Q: What does r²SCAN give for In1 Nb1 Pd6 in P4/mmm, tetragonal?
A: The net magnetic moment μ is 0.00 μB per atom.

Q: What does r²SCAN give for the Fe3 Ni1(10-13) surface in P6_3/mmc, hexagonal?
A: The vacuum work function is 4.46 eV.

Q: What does HSE06 with spin-orbit coupling give for Ag1 Pb1 Sb1 Te3 in P3m1, trigonal?
A: The offset of the lowest direct bandgap above the fundamental bandgap (HSE06 hybrid functional with spin–orbit interaction) is 0.30 eV and the HSE06 band gap reduction due to spin-orbit coupling is 0.31 eV.

Task: estimate the rVV10 result for C6H8N2O2 in P21/c (+2% biaxial strain in the (010) plane).
Answer: ΔE vs. the undeformed cell 0.757 meV/atom and mean in-plane stress (negative in compression) 0.685 GPa

Task: estimate the r²SCAN result for LaCuOS in Cmme.
Answer: softest optical mode frequency at q = 0 (negative if unstable) 51.43 cm^-1

Task: estimate the HSE result for Bi1 F8 Tl5 in R-3m, rhombohedral.
Answer: computed smallest direct gap 4.37 eV, computed fundamental gap including spin–orbit effects 3.99 eV and computed lowest direct energy gap with spin–orbit effects 3.99 eV

Task: estimate the r²SCAN+rVV10 result for Sb1 Se4 Te1 in P2/m, monoclinic.
Answer: modulus of rigidity (G) 15 GPa and elastic modulus 39 GPa

Q: What does SevenNet-0 (machine-learned potential) give for As1 Lu1 Ni1 in P6_3/mmc, hexagonal?
A: The heat of formation is -1.01 eV per atom.

Q: What does r²SCAN+U give for Co1 Mn3 O8 in P6_3mc, hexagonal (for T = 600 K)?
A: The cubic anharmonicity of the forces at classical thermal amplitudes as a percentage of the harmonic term is 17, the percentage contribution of four-phonon processes to the scattering of heat-carrying phonons is 4 and the percentage contribution of tunneling to thermal conductivity is 4.

Task: estimate the r²SCAN result for In1 Mg2 Rh1 in I-4m2, tetragonal.
Answer: Rh 4d partial density of states at the Fermi level per eV per Rh atom 0.51, In 5s partial density of states at the Fermi level per eV per In atom 0.057 and In 5p partial density of states at the Fermi level per eV per In atom 0.48

Q: What does r²SCAN give for Al1 Ga4 Ni3 Y2 in P-4m2, tetragonal?
A: The n(Ga 4p) per atom summed over filled states is 2.4, the band center ε_4p − EF of occupied Ga states is -2.95 eV, the n(Al 3p) per atom summed over filled states is 2.2 and the band center ε_3p − EF of occupied Al states is -3.71 eV.

Task: estimate the r²SCAN+rVV10 shifted to the HSE06 gap result for Y2S3 (yttrium sesquisulfide) in R-3c, rhombohedral.
Answer: energy at which direct absorption first reaches 1 per micrometre 3.70 eV, computed absorption edge offset above Eg 0.26 eV, energy at which direct absorption first reaches 10 per micrometre 3.83 eV, direct-transition absorption coefficient α(589 nm) 0.00 per μm and ideal PCE at 0.5 μm absorber thickness (direct transitions only) 0.5 %

Q: What does HSE give for apatite-type Sr5V3O12Br?
A: The computed band gap Eg is 5.27 eV.

Task: estimate the rev-vdW-DF2 result for CaCd2ZnSe4 in R3m.
Answer: volume per atom 28.9 Å3/atom

Task: estimate the HSE result for Al2 Cu2 S3 Se1 in C2, monoclinic (uniaxially strained by +2% along [010]).
Answer: unit-cell edge length a 11.79 Å, lattice constant b 5.515 Å, unit cell dimension c 5.386 Å, ρ 3.783 g/cc, average nearest-neighbor distance 2.299 Å and shortest Se nearest-neighbour distance 2.382 Å

Task: estimate the r²SCAN result for As3 Fe2 Ti4 in Amm2, orthorhombic (remark: metallic, and in good metals electrons carry most of the heat).
Answer: bulk modulus divided by modulus of rigidity 1.73, longitudinal elastic wave velocity (vl) 6.29 km/s, transverse sound velocity 3.59 km/s, average sound speed v_avg 3.99 km/s, Debye temperature 485 K and κL,min 1.3 W/m-K

Q: What does r²SCAN give for Ba2 Mg1 S5 Zr1 in Cmc2_1, orthorhombic (remark: signs depend on the cell's orientation)?
A: The d31 coefficient for second-harmonic generation is -3.81 pm/V, the d32 coefficient for second-harmonic generation is 0.83 pm/V and the d33 coefficient for second-harmonic generation is -0.53 pm/V.

Q: What does r²SCAN give for CaPd6Bi6 in Immm?
A: The average atomic basin volume of calcium from Bader analysis is 14.9 Å³, the average atomic basin volume of palladium from Bader analysis is 19.2 Å³ and the average atomic basin volume of bismuth from Bader analysis is 26.0 Å³.

Task: estimate the HSE result for Mo2O3 (molybdenum sesquioxide) in R-3c, rhombohedral.
Answer: net magnetic moment μ 0.00 μB per atom

Q: What does r²SCAN give for ScVO4 in Cmcm?
A: The volume per atom is 13.0 Å3/atom.
Experiment gives ScVO4 (I41/amd) a volume of 11.72 Å³/atom (diffraction).

Task: estimate the r²SCAN result for Ba2 Ga2 Mg1 P4 in C2/m, monoclinic.
Answer: phonon cutoff frequency 385 cm^-1, highest zone-center longitudinal optical phonon frequency 385 cm^-1, average phonon frequency 178 cm^-1, Debye temperature θD from the average phonon frequency 342 K, width of the largest phonon bandgap 0 cm^-1 and zero-point vibrational energy (ZPVE) 33.1 meV/atom

Task: estimate the r²SCAN+U+rVV10 result for Al2TiI6Br2 in C2/m.
Answer: m* of holes at 3° from the c-axis 31 mₑ

Task: estimate the r²SCAN result for Hf4 Rh1 Zn3 in P4/mmm, tetragonal.
Answer: density of states at the Fermi energy 0.38 per eV per atom

Task: estimate the r²SCAN+SOC result for Ta4AuC2P in P-6m2.
Answer: electronic density of states near the Fermi level (within about 0.2 eV) 0.356 states/eV per atom

Task: estimate the HSE result for Cs2HfTe3O12 in R-3m.
Answer: computed smallest direct gap 3.86 eV

Task: estimate the HSE result for NiSi (nickel monosilicide) in Immm, orthorhombic (remark: doubtful: it relaxed to a cell whose proportions differ from the given one's by over 8%).
Answer: electronic density of states near the Fermi level (within about 0.2 eV) 0.263 states/eV per atom and ⟨vF⟩ 7.055 10⁵ m/s

Q: What does r²SCAN+rVV10 give for I6 Na3 Rb1 Tl2 in C2/m, monoclinic?
A: The I 5p-band center vs. VBM (occupied states) is -1.47 eV.

Q: What does r²SCAN give for Au2 Ba8 Ir1 in C2/m, monoclinic?
A: The Ba 5d partial density of states at the Fermi level per eV per Ba atom is 0.63, the Ir 5d partial density of states at the Fermi level per eV per Ir atom is 0.12 and the Au 5d partial density of states at the Fermi level per eV per Au atom is 0.020.

Q: What does r²SCAN give for Bi2 Mn1 O8 Pt1 in Cmmm, orthorhombic?
A: The plasma energy is 2.39 eV, the Fermi velocity vF (rms) is 3.50 ×10⁵ m/s, the ρ·λ is 33.7 ×10⁻¹⁶ Ω m², the smallest principal plasma frequency is 1.88 eV, the maximum plasma frequency is 3.13 eV and the product of resistivity and electron mean free path along the most favourable axis is 20.9 ×10⁻¹⁶ Ω m².

Q: What does GGA-PBEsol give for Ag1 Bi1 F4 in P4/mmm, tetragonal?
A: The electron effective mass is 0.48 mₑ.

Q: What does GGA-PBEsol give for Ca1 H6 Mg2 in P4/mmm, tetragonal (under biaxial strain of +0.8% in the (110) plane)?
A: The softest optical mode frequency at q = 0 (negative if unstable) is 146.7 cm^-1, the direction-averaged optical dielectric constant is 4.033 and the long-wavelength refractive index n∞ averaged over polarisation directions is 2.008.

Q: What does G0W0@r²SCAN, with spin-orbit coupling where it matters, at 300 K give for cubic gallium(III) nitride?
A: The m*_DOS (holes, G0W0) is 2.33 mₑ.